PBEsol run on HfTiNbGa in P4mm finished: C13 = 102.3 GPa, C33 = 172.6 GPa, C44 = 67.68 GPa, ν_VRH = 0.339, longitudinal sound velocity vl (polycrystalline) = 4.581 km s⁻¹, transverse acoustic velocity vT in polycrystalline form = 2.259 km s⁻¹
PBEsol + SOC run on CeRh3 in Pm-3m, no. 221 finished: ρ(300 K) = 12.0 uOhm cm
r2SCAN+rVV10 run on C12H11N5O2S in Pc, no. 7 finished: mean Bader effective charge QB of C = 0.24 e, mean Bader effective charge QB of H = 0.20 e, mean Bader effective charge QB of O = -0.52 e, mean Bader effective charge QB of N = -0.81 e, mean Bader effective charge QB of S = -0.01 e
r2SCAN run on Sc4Co7Ge6 in Im-3m, no. 229 finished: volume dependence of the magnetic moment, ∂ln m/∂ln V = 3.87, modulus of hydrostatic compression = 143 GPa
r2SCAN+rVV10 run on MnSb4Se7 in Cm, no. 8 finished: in-plane electron mass = 0.15 mₑ, electron effective mass for density of states calculations = 0.57 mₑ, electron effective density of states (Nc) at 300 K = 1.1e+19 per cm³, spacing of the two lowest conduction bands in the spin channel of the CBM = 0.11 eV, mh = 0.41 mₑ, intralayer hole effective mass = 0.29 mₑ
r2SCAN run on Ti6Rh7Al16 in Fm-3m, no. 225 finished: formation energy from the elements = -0.80 eV/atom
r2SCAN run on HoFe4Al8 in I4/mmm finished: B0 = 120 GPa
r2SCAN run on AlGaN2(10-10)/Mo2N interface finished: interfacial energy = 1.77 J m-2
r2SCAN+rVV10 run on DyCl3 in Cmcm, no. 63 finished: mean Dy on-site force constant = 150 N/m, mean Cl on-site force constant = 85 N/m
r2SCAN run on PtSn2 in Pnnm, no. 58 finished: mean Bader effective charge QB of Pt = -1.19 e, mean Bader effective charge QB of Sn = 0.60 e
r2SCANh run on sulvanite Cu3NbSe4 in P-43m, no. 215 finished: theoretical band-gap energy = 2.16 eV [experimental value: optical gap = 2.17 eV (from a Tauc plot for direct transitions, at an unstated temperature, by diffuse reflectance, on a powder)]
r2SCAN+rVV10 run on orthorhombic SrRuO3(010) on top of L21 Co2FeAl(100) finished: work of interfacial separation = 4.47 J m-2, minimum interfacial distance = 1.79 Å, ΔΦ (film relative to the substrate) = 0.89 eV
HSE06 + SOC run on TaNiTe5 in Cmcm, no. 63 finished: 300 K thermoelectric power (TEP) without doping = -1 μV K⁻¹, 600 K thermoelectric power (TEP) without doping = -2 μV K⁻¹, 900 K thermoelectric power (TEP) without doping = -4 μV K⁻¹
r2SCAN run on Na2Sn(C2O4)2 in C2/c, no. 15 finished: electronic part of the relative permittivity (εel) = 2.80, ε_ionic = 5.29, index of refraction = 1.67, optical anisotropy Δn = 0.129, optical reflectivity at photon energies below Eg = 0.063, electronic polarizability = 16.9 Å³ per formula unit
r2SCAN+D3(BJ) run on C12Cl8N4S2 in C2/m finished: cell parameter a = 9.967 Å, cell length b = 6.613 Å, unit-cell edge length c = 13.18 Å, ρ_calc = 2.096 g/cm^3, average nearest-neighbour interatomic distance = 1.493 Å, β (conventional cell) = 91.49 deg
r2SCAN run on Ag5SbS4(100) surface in Cmc21, no. 36, S-terminated, with 2 Ag beneath, from the bulk band edges finished: surface electron affinity (EA) = 4.29 eV
r2SCAN run on Mg2NiIr3Ge4 in P-4m2, no. 115 finished: Vzz at the Mg nucleus = 0.71 ×10²¹ V/m², electric field gradient asymmetry η at the magnesium nucleus = 0.10, size of the Mg NMR quadrupolar coupling CQ = 3.44 MHz, highest ν_NQR(Mg) = 1.03 MHz, electric field gradient asymmetry η at the nickel nucleus = 0.00
HSE06 run on Cs2AmO2Cl4 in C2/m, no. 12 finished: theoretical lowest direct bandgap = 2.25 eV
r2SCAN run on L12 TiPd3 in Pm-3m, no. 221, T = 300 K finished: cutoff frequency for 50% of the phonon heat transport = 100 1/cm, cutoff frequency for 90% of the phonon heat transport = 170 1/cm
r2SCAN with HSE06 band edges run on Cu3P4S3Br3 in Pnma, O on Br's site, site 8d at 0.2 0.05 0.84, in equilibrium with the phases into which the crystal would decompose finished: formation energy E_f of the defect with charge +1 for a Fermi level at the top of the valence band = 2.64 eV, formation energy E_f of the defect with charge 0 for a Fermi level at the top of the valence band = 2.98 eV, formation energy E_f of the defect with charge -1 for a Fermi level at the top of the valence band = 4.25 eV
PET-OMat-S (machine-learned potential) run on Sc3CoNiPt in I4/mmm, no. 139 finished: volume = 16.4 A^3/atom
PET-MAD-S 1.6 (machine-learned potential) run on Cs2PdF3I in Amm2, no. 38 finished: minimum optical phonon frequency ω_min at the Γ point (imaginary modes negative) = 50.37 1/cm
r2SCAN with HSE06 band edges run on GaAs(100)/MoIr interface (remark: this method failed its lab check) finished: Schottky barrier to the conduction band = 0.74 eV, Schottky barrier to the valence band = 0.48 eV
r2SCAN+U+rVV10 run on Tl5Mn3Cl12 in P-62m, no. 189 finished: density of states at the Fermi level with spin-orbit coupling = 0.34 per eV per atom
r2SCAN+rVV10 run on RbFeSe2 in C2/c, no. 15, T = 300 K finished: median phonon group velocity (heat-carrying modes, κ_max direction) = 1.4 km s⁻¹, median relaxation time of heat-carrying phonons along the highest-κ direction = 3.4 ps
r2SCAN run on Nb5Au in Cmmm, no. 65 finished: volume = 17.7 A^3/atom
r2SCAN run on TiCu7Al5 in Imm2, no. 44 finished: density of states at the Fermi level = 0.31 per eV per atom
r2SCAN + SOC run on HfTiO4 in I41md, no. 109, electrons finished: Seebeck coefficient S at T = 300 K and doping concentration 1e+18 cm⁻³ = -784 μV K⁻¹, Seebeck coefficient S at T = 300 K and doping concentration 1e+19 cm⁻³ = -586 μV K⁻¹, Seebeck coefficient S at T = 300 K and doping concentration 1e+20 cm⁻³ = -389 μV K⁻¹, Seebeck coefficient S at T = 300 K and doping concentration 1e+21 cm⁻³ = -199 μV K⁻¹
HSE06+D3 run on MgSc2Se4 in R-3m (remark: without LO-TO splitting) finished: maximum zone-center phonon frequency (no LO-TO splitting) = 370 1/cm
PBEsol run on Li2Ga in Cmcm, no. 63, ε_[010] = +2%, uniaxial finished: volume = 15.1 A^3/atom [experimental value: unstrained Li2Ga (Cmcm): volume = 15.83 Å³/atom (diffraction)]
N12-SX run on BaCaPb(101) surface in P4/nmm, no. 129, 8.9 Å slab finished: surface ionization potential (IP) = 3.41 eV
r2SCAN run on CaRu2Al2B in P4/mmm, no. 123 finished: Vzz at the Ca nucleus = -2.44 ×10²¹ V/m², electric field gradient asymmetry η at the calcium nucleus = 0.00, size of the Ca NMR quadrupolar coupling CQ = 2.41 MHz, highest ν_NQR(Ca) = 0.516 MHz, Vzz at the Ru nucleus = 8.93 ×10²¹ V/m², electric field gradient asymmetry η at the ruthenium nucleus = 0.47